Reported measurements

[experimental] NdB6 (CaB6 type (D2_1), Pm-3m, Z = 1): volume of the conventional unit cell = 69.93 Å³, or 9.99 Å³ per atom
[experimental] AuNb3 (A15, Pm-3n, Z = 2): volume of the conventional unit cell = 141.4 Å³, or 17.68 Å³ per atom
[experimental] YB2 (hexagonal, P6/mmm, Z = 1): volume of the conventional unit cell = 36.2 Å³, or 12.07 Å³ per atom
[experimental] C8H9NO (P-1, 38 atoms per cell, 153 K, diffraction): volume of the conventional unit cell = 353.7 Å³, or 9.31 Å³ per atom
[experimental] N2 (β, A3, P63/mmc, 4 atoms per cell, 40 K): volume of the conventional unit cell = 93.57 Å³, or 23.39 Å³ per atom
[experimental] C4H5NO3 (P-1, Z = 2, 90 K, diffraction): volume of the conventional unit cell = 237.1 Å³, or 9.12 Å³ per atom
[experimental] Cs2FeH12S2O14 (P21/c, 62 atoms per cell, 293 K, diffraction): volume of the conventional unit cell = 736 Å³, or 11.87 Å³ per atom
[experimental] NiPS (P213, Z = 4): volume of the conventional unit cell = 170.4 Å³, or 14.20 Å³ per atom
[experimental] Al2CdS4 (Fd-3m, 56 atoms per cell, powder, experimental value quoted from ICSD 43025): volume of the conventional unit cell = 1074 Å³, or 19.17 Å³ per atom
[experimental] AlFe (CsCl type, Pm-3m, Z = 1, powder diffraction): volume of the conventional unit cell = 24.59 Å³, or 12.30 Å³ per atom
[experimental] (NH4)2PdCl6 (K2PtCl6 type, Fm-3m, 68 atoms per cell): volume of the conventional unit cell = 952.8 Å³, or 14.01 Å³ per atom
[experimental] Sr3MgIrO6 (R-3c, hexagonal axes, Z = 6, powder): volume of the conventional unit cell = 898.4 Å³, or 13.61 Å³ per atom
[experimental] BaAg2Sn2 (I4/mmm, 10 atoms per cell, single crystal, single-crystal X-ray diffraction): volume of the conventional unit cell = 262.6 Å³, or 26.26 Å³ per atom
[experimental] Gd2O3 (C-type (cubic Mn2O3 type), Ia-3, 80 atoms per cell): volume of the conventional unit cell = 1259 Å³, or 15.73 Å³ per atom
[experimental] Sr5In3 (I4/mcm, 32 atoms per cell, diffraction): volume of the conventional unit cell = 1256 Å³, or 39.25 Å³ per atom
[experimental] ThNi2 (P6/mmm, 3 atoms per cell, diffraction): volume of the conventional unit cell = 52.5 Å³, or 17.50 Å³ per atom
[experimental] NH4F (wurtzite (B4), P63mc, 12 atoms per cell): volume of the conventional unit cell = 122.5 Å³, or 10.21 Å³ per atom
[experimental] C18H18N8Pd (P-1, 45 atoms per cell, 293 K, diffraction): volume of the conventional unit cell = 437 Å³, or 9.71 Å³ per atom
[experimental] Na3CoO3 (P-1, Z = 2, diffraction): volume of the conventional unit cell = 192.9 Å³, or 13.78 Å³ per atom
[experimental] SnS2 (rhombohedral R-3m, R-3m, hexagonal axes, 27 atoms per cell): volume of the conventional unit cell = 608.1 Å³, or 22.52 Å³ per atom
[experimental] Pd3P2S8 (trigonal, P-3m1, 13 atoms per cell, single crystal): volume of the conventional unit cell = 293 Å³, or 22.54 Å³ per atom
[experimental] CeHg2 (AlB2 type, P6/mmm, Z = 1): volume of the conventional unit cell = 75.1 Å³, or 25.03 Å³ per atom
[experimental] KScAs2H2O8 (C2/c, 56 atoms per cell, 293 K, diffraction): volume of the conventional unit cell = 766.5 Å³, or 13.69 Å³ per atom
[experimental] HfPbO3 (Pbam, Z = 8, diffraction): volume of the conventional unit cell = 564.8 Å³, or 14.12 Å³ per atom
[experimental] HfCr2 (MgZn2 type (C14), P63/mmc, 12 atoms per cell): volume of the conventional unit cell = 183.3 Å³, or 15.27 Å³ per atom
[experimental] BaSi2 (Pnma, 24 atoms per cell, diffraction): volume of the conventional unit cell = 696.6 Å³, or 29.03 Å³ per atom
[experimental] BiOCl (bismoclite, P4/nmm, 6 atoms per cell): volume of the conventional unit cell = 111.1 Å³, or 18.52 Å³ per atom
[experimental] Cu2CdSnS4 (tetragonal, I-42m, 16 atoms per cell): volume of the conventional unit cell = 338.7 Å³, or 21.17 Å³ per atom
[experimental] CoAs3 (skutterudite, Im-3, 32 atoms per cell, 298 K): volume of the conventional unit cell = 553 Å³, or 17.28 Å³ per atom
[experimental] La3GaFeS7 (P63, Z = 2, 173 K, diffraction): volume of the conventional unit cell = 540.4 Å³, or 22.52 Å³ per atom
[experimental] CeAlGe (body-centred tetragonal, I41md, 12 atoms per cell, powder X-ray diffraction): volume of the conventional unit cell = 271.3 Å³, or 22.61 Å³ per atom
[experimental] YN (Fm-3m, 8 atoms per cell, diffraction): volume of the conventional unit cell = 117.2 Å³, or 14.65 Å³ per atom